{"formula": "tetragonal CsInPo2", "sg": "I4/mcm, tetragonal", "xc": "PBEsol, harmonic", "ratio of the lowest phonon gap's upper edge to its lower (1 if there is no gap) by PBEsol": 1.25, "zero-point energy by PBEsol [meV per atom]": 13.4, "vibrational entropy at 298 K by PBEsol [J/(mol K)]": 222.4}
{"formula": "monoclinic KAlSi2O6", "sg": "P21, monoclinic", "xc": "PBEsol, harmonic, at constant volume", "harmonic heat capacity at 298 K by PBEsol [J/(mol K)]": 165, "expt.": "KAlSi2O6 (leucite, I41/a): heat capacity = 164.1 J/(mol K) (298 K)"}
{"formula": "tetragonal La2PSe", "sg": "P4/mmm, tetragonal", "xc": "PBEsol", "mean linear thermal expansion coefficient at 300 K [10⁻⁶/K]": 9.607, "mean Grüneisen parameter at 300 K": 1.548, "heat capacity at constant pressure at 300 K [J/(mol K)]": 97.48, "entropy at 298.15 K [J/(mol K)]": 143.64}
{"formula": "tetragonal BeB2S4", "sg": "I-42m, tetragonal", "xc": "r2SCAN, quasi-harmonic to first order, at constant pressure", "heat capacity at constant pressure at 300 K by r2SCAN [J/(mol K)]": 123.9}
{"formula": "monoclinic KScW2O8 (potassium scandium double tungstate)", "sg": "C2/c, monoclinic", "xc": "r2SCAN, harmonic", "ratio of the lowest phonon gap's upper edge to its lower (1 if there is no gap) by r2SCAN": 1.02, "zero-point energy by r2SCAN [meV per atom]": 70.5, "vibrational entropy at 298 K by r2SCAN [J/(mol K)]": 233}
{"formula": "hexagonal ThPtGe", "sg": "P63mc, hexagonal", "xc": "PBEsol, harmonic", "ratio of the lowest phonon gap's upper edge to its lower (1 if there is no gap) by PBEsol": 1.42, "zero-point energy by PBEsol [meV per atom]": 21.9, "vibrational entropy at 298 K by PBEsol [J/(mol K)]": 128.7}
{"formula": "tetragonal HfNbC2", "sg": "P4/mmm, tetragonal", "xc": "PBEsol", "lowest optical phonon at the zone centre (negative if imaginary) [cm⁻¹]": 192.6, "mean linear thermal expansion coefficient at 300 K [10⁻⁶/K]": 5.598, "thermal expansion coefficient across the c axis at 300 K [10⁻⁶/K]": 5.717, "thermal expansion coefficient along the c axis at 300 K [10⁻⁶/K]": 5.360, "mean Grüneisen parameter at 300 K": 1.801, "heat capacity at constant pressure at 300 K [J/(mol K)]": 75.44}
{"formula": "Ta2AsP", "sg": "Pc", "xc": "PBEsol", "mean linear thermal expansion coefficient at 300 K [10⁻⁶/K]": 5.506, "mean Grüneisen parameter at 300 K": 1.468, "heat capacity at constant pressure at 300 K [J/(mol K)]": 90.28, "entropy at 298.15 K [J/(mol K)]": 109.24}
{"formula": "orthorhombic Na2HfO3 (sodium hafnate)", "sg": "Immm, orthorhombic", "xc": "r2SCAN, harmonic", "ratio of the lowest phonon gap's upper edge to its lower (1 if there is no gap) by r2SCAN": 1, "zero-point energy by r2SCAN [meV per atom]": 58.9, "vibrational entropy at 298 K by r2SCAN [J/(mol K)]": 123.0, "harmonic heat capacity at 298 K by r2SCAN [J/(mol K)]": 121.2}
{"formula": "HoN", "sg": "Fm-3m", "xc": "PBEsol, harmonic", "ratio of the lowest phonon gap's upper edge to its lower (1 if there is no gap) by PBEsol": 1, "zero-point energy by PBEsol [meV per atom]": 51.0, "vibrational entropy at 298 K by PBEsol [J/(mol K)]": 49.0}
{"formula": "monoclinic BeSiAsP", "sg": "Cc, monoclinic", "xc": "r2SCAN, harmonic", "ratio of the lowest phonon gap's upper edge to its lower (1 if there is no gap) by r2SCAN": 1.19, "zero-point energy by r2SCAN [meV per atom]": 63.6, "vibrational entropy at 298 K by r2SCAN [J/(mol K)]": 76.8}
{"formula": "orthorhombic DyPdSn", "sg": "Pnma, orthorhombic", "xc": "PBEsol, harmonic, at constant volume", "harmonic heat capacity at 298 K by PBEsol [J/(mol K)]": 72.6}
{"formula": "hexagonal HfTe", "sg": "P-6m2, hexagonal", "case": "element: Te", "xc": "PBEsol, harmonic", "ratio of the lowest phonon gap's upper edge to its lower (1 if there is no gap) by PBEsol": 1, "zero-point energy by PBEsol [meV per atom]": 25.1, "vibrational entropy at 298 K by PBEsol [J/(mol K)]": 75.4, "mean frequency of Te's vibrations by PBEsol [cm⁻¹]": 149, "mean force constant of Te by PBEsol [N/m]": 180, "root-mean-square displacement of Te along one axis at 0 K by PBEsol [Å]": 0.0318}
{"formula": "rhombohedral TaTiC2", "sg": "R-3m, rhombohedral", "xc": "PBEsol", "entropy at 298.15 K [J/(mol K)]": 64.72}
{"formula": "InB3P4", "sg": "I-42m", "xc": "PBEsol", "lowest optical phonon at the zone centre (negative if imaginary) [cm⁻¹]": 143.2, "mean linear thermal expansion coefficient at 300 K [10⁻⁶/K]": 3.779, "mean Grüneisen parameter at 300 K": 0.703, "heat capacity at constant pressure at 300 K [J/(mol K)]": 143.12, "entropy at 298.15 K [J/(mol K)]": 128.96}
{"formula": "cubic NbRu2Al", "sg": "Fm-3m, cubic", "case": "at 6 GPa", "xc": "PBEsol", "lowest optical phonon at the zone centre (negative if imaginary) [cm⁻¹]": 215.1, "mean linear thermal expansion coefficient at 300 K [10⁻⁶/K]": 5.394, "mean Grüneisen parameter at 300 K": 1.686, "heat capacity at constant pressure at 300 K [J/(mol K)]": 90.44, "entropy at 298.15 K [J/(mol K)]": 99.64}
{"formula": "rock-salt magnesium monosulfide (MgS)", "xc": "PET-OMAD-S (machine-learned potential)", "mean linear thermal expansion coefficient at 300 K [10⁻⁶/K]": 19.71, "mean Grüneisen parameter at 300 K": 1.971, "heat capacity at constant pressure at 300 K [J/(mol K)]": 46.70, "entropy at 298.15 K [J/(mol K)]": 50.84, "expt.": "linear thermal expansion coefficient = 14.6 10⁻⁶/K (cubic), heat capacity = 45.6 J/(mol K) (298 K), standard entropy = 50.33 J/(mol K) (298.15 K)"}
{"formula": "half-Heusler MgPdSb", "sg": "F-43m", "xc": "PET-OMAD-S (machine-learned potential)", "mean linear thermal expansion coefficient at 300 K [10⁻⁶/K]": 13.72, "mean Grüneisen parameter at 300 K": 1.800, "heat capacity at constant pressure at 300 K [J/(mol K)]": 72.78, "entropy at 298.15 K [J/(mol K)]": 107.88}
{"formula": "hexagonal YCu3Zn2", "sg": "P6/mmm, hexagonal", "case": "element: Y", "xc": "PET-MAD, harmonic, on a structure that the potential relaxed and DFT didn't", "ratio of the lowest phonon gap's upper edge to its lower (1 if there is no gap) by a learned potential": 1, "zero-point energy by a learned potential [meV per atom]": 27.1, "vibrational entropy at 298 K by a learned potential [J/(mol K)]": 219.0, "mean frequency of Y's vibrations by a learned potential [cm⁻¹]": 115, "mean force constant of Y by a learned potential [N/m]": 85, "root-mean-square displacement of Y along one axis at 0 K by a learned potential [Å]": 0.0455}
{"formula": "orthorhombic Mg2Cd", "sg": "Cmcm, orthorhombic", "xc": "PET-OMAD-S (machine-learned potential)", "mean linear thermal expansion coefficient at 300 K [10⁻⁶/K]": 29.69, "mean Grüneisen parameter at 300 K": 2.003, "heat capacity at constant pressure at 300 K [J/(mol K)]": 75.21, "entropy at 298.15 K [J/(mol K)]": 113.25}
{"formula": "InAlN2", "sg": "R-3m", "xc": "PBEsol", "entropy at 298.15 K [J/(mol K)]": 69.80}
{"formula": "tetragonal MgRh4Al3", "sg": "P4/mmm, tetragonal", "xc": "r2SCAN, harmonic", "ratio of the lowest phonon gap's upper edge to its lower (1 if there is no gap) by r2SCAN": 1.19, "zero-point energy by r2SCAN [meV per atom]": 44.4, "vibrational entropy at 298 K by r2SCAN [J/(mol K)]": 198.4}
{"formula": "Pb", "sg": "Fm-3m", "case": "at 1 GPa", "xc": "PBEsol", "mean linear thermal expansion coefficient at 300 K [10⁻⁶/K]": 20.75, "mean Grüneisen parameter at 300 K": 2.275, "heat capacity at constant pressure at 300 K [J/(mol K)]": 26.22, "entropy at 298.15 K [J/(mol K)]": 61.34, "expt.": "Pb (Fm-3m) at ambient pressure: Grüneisen parameter = 2.73 (293 K, from expansion), heat capacity = 26.5 J/(mol K) (293 K, approximate); Pb (cubic, Fm-3m) at ambient pressure: standard entropy = 65 J/(mol K) (298 K); Pb (fcc, Fm-3m) at ambient pressure: linear thermal expansion coefficient = 29.3 10⁻⁶/K (293 K)"}
{"formula": "LiF", "sg": "Fm-3m", "xc": "LDA", "mean linear thermal expansion coefficient at 300 K [10⁻⁶/K]": 27.41, "mean Grüneisen parameter at 300 K": 1.643, "heat capacity at constant pressure at 300 K [J/(mol K)]": 40.88, "entropy at 298.15 K [J/(mol K)]": 32.52, "expt.": "linear thermal expansion coefficient = 37 10⁻⁶/K (273 to 373 K), Grüneisen parameter = 1.603 (rock salt, single crystal, 298 K, from expansion, bulk modulus and heat capacity), heat capacity = 41.6 J/(mol K) (298.15 K, evaluated compilation), standard entropy = 35.9 J/(mol K) (cubic, 298 K)"}